crystal & symmetry & system & theory & remark & result & experiment \\
\hline
72.2HfO$_2$–18.3Ta$_2$O$_5$–9.5BaO glass (mol%) & - & - & r²SCAN+rVV10 & a learned potential made the glass; this method failed its lab check; its conductivities tend to be low & 600 K thermal conductivity by the Allen-Feldman (AF) method 0.873 W/mK & - \\
In$_2$O$_3$ & P6$_3$/mmc & at 6 GPa & SevenNet-l3i5 (machine-learned potential) & - & lowest optical phonon frequency at Γ (imaginary shown as negative) 65.65 cm^-1 & - \\
Cmcm CaAg(001) on P213 RuSi(110) & - & - & r²SCAN+rVV10 & - & shortest film–substrate distance 2.55 Å; interface dipole (ID) -2.12 eV & - \\
Cr$_5$O$_2$(PO$_4$)$_2$ & P$\bar{1}$ & - & HSE06 & - & largest absolute integrated magnetization in any Cr atomic sphere 3.07 μ_B & - \\
Rb2PaI6 & Fm-3m & - & r²SCAN+rVV10 & - & convex hull distance ΔE$_{hull}$ 24 meV/atom; atomization energy per atom 3.35 eV atom⁻¹; ρ 4.72 g/cm3; ΔH$_f$ (incl. SOC) -1.418 eV atom⁻¹ & - \\
ZnO & F$\bar{4}$3m & +1.2% uniaxial strain along [001] & Tersoff (force field) & - & lowest optical phonon frequency at Γ (imaginary shown as negative) 634.5 cm^-1 & - \\
Fe$_2$V$_3$Sb(PO$_4$)$_6$ & P1 & - & r²SCAN+U & - & convex hull distance ΔE$_{hull}$ 31 meV/atom; ρ 3.58 g/cm3; ΔH$_f$ (incl. SOC) -2.341 eV atom⁻¹ & - \\
RbKZnTe & F$\bar{4}$3m & - & PBEsol & - & formation energy per atom -0.5 eV atom⁻¹ & - \\
ScFe4Ge6 & Fmm2 & - & r2SCAN & - & average net Bader charge per Sc atom 1.61 e; average net Bader charge per Fe atom -0.20 e; average net Bader charge per Ge atom -0.14 e & - \\
antifluorite Na$_2$O & - & - & r2SCAN & - & second-order elastic constant C$_{11}$ 113 GPa; second-order elastic constant C$_{12}$ 22.3 GPa; second-order elastic constant C$_{44}$ 29.0 GPa & - \\
SbBO$_4$ & I4$_1$/amd & - & r²SCAN shifted to the HSE06 gap & - & E$_{onset}$ (direct absorption, α = 1/μm) 4.48 eV; theoretical absorption onset relative to the band gap 0.96 eV; E$_{onset}$ (direct absorption, α = 10/μm) 5.17 eV; direct-transition absorption coefficient α(589 nm) 0.00 per μm; ideal solar conversion efficiency of a 0.5 micron thick PV cell without phonon-assisted absorption 0.0 % & - \\
scheelite-type YAsO4 & I41/a & - & r2SCAN & - & atomic volume 12 Å^3/atom & YAsO4 (I41/amd): volume = 12.40 Å³/atom (diffraction) \\